{"compound": "monoclinic Pd₂PtS₆", "space_group": "P2₁/c, monoclinic", "method": "r2SCAN+rVV10", "formation energy [eV/atom]": -0.35}
{"compound": "rhombohedral Sr₂NBr", "space_group": "R-3m, rhombohedral", "observed": "a = 3.932, c = 21.838 Å (diffraction)", "method": "PBEsol", "lattice constant a [Å]": 3.892, "lattice constant c [Å]": 21.83, "density [g/cm³]": 4.681, "mean distance to the nearest neighbour [Å]": 2.764, "mean distance from Sr to its 3 nearest neighbours [Å]": 2.611}
{"compound": "rhombohedral Zn₃ScAlO₆", "space_group": "R3m, rhombohedral", "method": "r2SCAN+rVV10", "density [g/cm³]": 4.96, "energy above competing phases [meV/atom]": 38, "cohesive energy [eV/atom]": 5.28}
{"compound": "β-NaN₃", "system": "uniaxial strain ∥ [0001]: +3%, transverse dimensions constant", "method": "HSE06@PBE", "computed smallest direct gap [eV]": 5.638}
{"compound": "monoclinic ZrSnS₄", "space_group": "P2/m, monoclinic", "system": "two-dimensional crystal, thickness of 3 layers", "method": "rVV10", "cleavage energy [J/m2]": 0.38}
{"compound": "Au2CdSn7", "space_group": "R3m", "method": "r2SCAN", "density [g/cm³]": 7.47, "cohesive energy [eV/atom]": 3.12, "states at Fermi level [per eV per atom]": 0.259}
{"compound": "Cu2O, doped with 10^18.3 cm⁻³ Li, grown at 630 °C with anion share 0.8", "method": "HSE06 defect energies in mass-action equilibrium", "remark": "an upper limit", "log10 of the compensating charge per cm³": 12}
{"compound": "2H-Si", "system": "under biaxial strain of +2% in the (0001) plane", "method": "spline MEAM (force field)", "energy relative to the unstrained cell [meV/atom]": 11.17, "mean in-plane stress, positive in tension [GPa]": 4.510}